Computed values

| Formula | Space group | Case | Functional | Remark | Cell volume per atom [Å³ per atom] | measured |
|---|---|---|---|---|---|---|
| C15H19NO2 | P-1 | - | r2SCAN+rVV10 | - | 7.8 | - |
| SrPdPt2O6 | Cmmm | +4.5% biaxial strain in the (100) plane | SevenNet-0 (machine-learned potential) | - | 13.5 | - |
| Sr2FeCuO4 | C2/m | 2 + 2 superlattice | MACE-MPA-0 (machine-learned potential) | not the ground state; doubtful: it relaxed to a cell whose proportions differ from the given one's by over 8% | 15.1 | - |
| MgCN2 (magnesium carbodiimide) | R-3m | +2% biaxial strain in the (11-20) plane | PBEsol | - | 11.1 | - |
| AuCu3-type YIn3 | Pm-3m | no spin | r2SCAN | - | 24.6 | YIn3 (Pm-3m): volume 24.33 Å³/atom (diffraction) |
| YMgRh | Pnma | - | r2SCAN | - | 20.6 | - |
| CaGeN2 | P212121 | - | r2SCANh | - | 13.0 | - |
| Ga6P2As3Sb | P3m1 | - | r2SCAN | - | 22.9 | - |
| In3AlPAs3 | R3m | -1.5% uniaxial strain along [1-100] | MACE-MPA-0 (machine-learned potential) | - | 27.0 | - |
| As4Te3 | R-3m | -0.8% biaxial strain in the (0001) plane | PBEsol | - | 24.7 | - |
| Zn5O4S | Pnma | - | r2SCAN | - | 11.4 | - |
| Nb2O3(CO3)2 | C2/m | - | r2SCAN | - | 13.7 | - |
| TiTe (titanium(II) telluride) | P-6m2 | - | LDA | - | 19.8 | TiTe (P63/mmc): volume 20.34 Å³/atom (diffraction) |
| BeHg2TeSe2 | Cmc21 | - | r2SCAN | - | 26.5 | - |
| stannite-type copper cadmium tin sulphide | - | - | PET-OMat-S (machine-learned potential) | - | 21.7 | - |
| BaCaPd2Zn2 | P-3m1 | - | r2SCAN | - | 23.6 | - |
| CdMg7S6Se2 | P3m1 | +1% biaxial strain in the (0001) plane | PBEsol | - | 23.9 | - |
| RbCdIn6 | P4/mmm | - | r2SCAN | - | 29.8 | - |
| Rb2Li2SiO4 | P-1 | - | r2SCAN | - | 14.2 | - |
| Y2CoSi3 | Fmmm | - | r2SCAN | - | 18.4 | - |
| GeSe (germanium(II) selenide) | Cmcm | - | vdW-DF-C09 | - | 25.9 | GeSe (Pnma): volume 22.91 Å³/atom (diffraction) |
| PtAu3 | R-3m | - | r2SCAN | - | 16.9 | - |
| Cu7Si | Fm-3m | - | MACE-MPA-0 (machine-learned potential) | - | 11.9 | - |
| ZnSnTe2 | R-3m | - | LDA+SOC | - | 25.8 | - |
| GdSiO | C2/m | - | r2SCAN | - | 17.8 | - |
| Ta2CrMn2Fe | C2/m | - | PBEsol | - | 12.8 | - |
| PdAu2Ga4 | C2/m | - | r2SCAN | - | 17.7 | - |
| K3Pb2NpS6 | C2/m | - | r2SCAN+rVV10 | - | 27.2 | - |
| AgPd2O4 | Fd-3m | - | r2SCAN | - | 12.7 | - |
| Rb4AlInGa4 | Imm2 | - | r2SCAN | - | 31.2 | - |
| WSBr4 (tungsten sulfide tetrabromide) | P-1 | at 1 GPa | rev-vdW-DF2 | - | 27.0 | WSBr4 (P21/c) at ambient pressure: volume 29.21 Å³/atom (diffraction) |
| MgCd2ZnTe4 | I-4 | - | r2SCAN+rVV10 | - | 32.5 | - |